Computed values

RbCdGeAs2 (P-1) by r²SCAN+rVV10 => average volume per atom 27.3 Å3/atom [lab value: volume 27.30 Å³/atom (173 K, diffraction)]
intermetallic Co2AgAl(11-20) (P3m1), 4.0 Å film by PET-OMat-S (machine-learned potential) => surface energy σ 1.43 J/m2
Nb14WRh (Cmmm) by r²SCAN => color coordinate L* 83, CIELAB a* (+ red, − green) 0.00, b* value 4, CIE 1976 a,b chroma 4
ordered BeTe0.5Se0.5 (I-42d), temperature: 300, mass of: Be, mass: 24.3 by Boltzmann equation in r²SCAN+rVV10, with Be's mass set to 24.3 => wave-like tunneling fraction of the lattice thermal conductivity at room temperature from the Boltzmann transport equation in r2SCAN with the mass of one element altered 0.50 %, r2SCAN BTE 4ph share of heat-carrying phonon scattering at room temperature with mass substitution on one element 8.3 %, phonon mean free path at 50% cumulative lattice thermal conductivity at room temperature (BTE, r2SCAN, one element's mass changed) 239.6 nm, r2SCAN phonon thermal conductivity in the a direction at room temperature from Boltzmann transport theory with one element's mass artificially altered 40.00 W/(m·K), κl,b (300 K, BTE, r2SCAN, mass substitution on one element) 40.00 W/(m·K), c-axis lattice thermal conductivity at room temperature from the Boltzmann transport equation in r2SCAN with the atomic mass of one element altered 40.74 W/(m·K)
SrGeAs2 (C2/c) by r²SCAN+rVV10 => average volume per atom 26.4 Å3/atom
intermetallic SrPdGa3 (I4mm) by r²SCAN => average volume per atom 20.4 Å3/atom
intermetallic Y2Ni4Al5 (Fmmm) by r²SCAN => color coordinate L* 75, CIELAB a* (+ red, − green) 2, b* value 1, CIE 1976 a,b chroma 2
Cu2InSe2S (Cc) by r²SCAN => shear modulus of elasticity 21.9 GPa, elastic modulus (E) 59.4 GPa, negative ratio of transverse to axial strain 0.36, mass per unit volume 5.47 g cm⁻³, incompressibility K 69.5 GPa, universal anisotropic index 1.1